Calculated properties

Task: estimate the r²SCAN result for Sr4GaGe in Cm (no spin).
Answer: V/N 38.8 Å3/atom

Q: What does r²SCAN give for monoclinic MnCr2S4 in C2/m?
A: The maximum on-site magnetic moment is 4.22 μ_B, the volume magnetization μ0M is 0.00 T and the magnetic energy difference ΔE = E_other − EFM (lowest-energy other order) is -3 meV per magnetic atom.
Measurements on MnCr2S4 (Fd-3m) find an ordered moment of 4.7 μB (powder, for Mn, 4.2 K, neutron diffraction). Measurements on MnCr2S4 (spinel, Fd-3m) find a saturation moment per atom of 0.181 μB (4.2 K, at 10 kOe).

Task: estimate the r²SCAN+rVV10 result for orthorhombic AuMo2S4Br in Pmm2.
Answer: incompressibility 41 GPa

Task: estimate the HSE result for monoclinic CsLa2I5 in C2/m.
Answer: theoretical band gap 0.00 eV

Q: What does GGA-PBEsol give for monoclinic Fe2SeS3 in Pm?
A: The isotropic aggregate VS is 4.666 km/s and the ΘD (elastic) is 639.5 K.

Q: What does r²SCAN+rVV10 give for orthorhombic Rb2SnBr4 in Cmce?
A: The V/N is 39.2 Å3/atom.

Task: estimate the r²SCAN, for the best-conducting or the mean polarisation result for LiNbPd2 in Fm-3m (remark: above a zero of ε1 at 1.75 eV that is too damped to count).
Answer: lowest plasmon energy ħω_p (highest-conductivity or averaged polarization) 10.66 eV

Q: What does r²SCAN give for layered perovskite Rb2NiF4?
A: The calculated density is 4.44 g/cm^3, the decomposition energy (negative if stable) is -13 meV per atom and the energy of cohesion is 4.09 eV/atom.